Simulation summary

r²SCAN run on ZrMnGe (space group P-62m, No. 189) finished: maximum local magnetic moment = 3.50 μ_B, μ0M = 0.65 T, modulus of the electron spin polarization P(EF) = 1 %, energy of the lowest non-ferromagnetic order relative to the ferromagnetic state = 95.9 meV per magnetic atom
r2SCAN+rVV10 run on EuO(OH) (space group Pmn21, No. 31) finished: maximum local magnetic moment = 5.97 μ_B, μ0M = 1.52 T, energy of the lowest non-ferromagnetic order relative to the ferromagnetic state = 3 meV per magnetic atom
r²SCAN run on MnRhP (space group Pnma, No. 62) finished: maximum local magnetic moment = 3.56 μ_B, μ0M = 0.97 T, modulus of the electron spin polarization P(EF) = 20 % [lab value: MnRhP (P-62m): saturation moment per atom 1 μB (4.2 K, magnetization)]
r2SCAN+U run on Mn5O8 (space group Imm2) (remark: the magnetic order is undecided) finished: maximum local magnetic moment = 4.01 μ_B, μ0M = 0.71 T, energy of the lowest non-ferromagnetic order relative to the ferromagnetic state = -6.8 meV per magnetic atom [lab value: Mn5O8 (C2/m): ordered moment 2.4 μB (for Mn, 9 K, neutron powder diffraction)]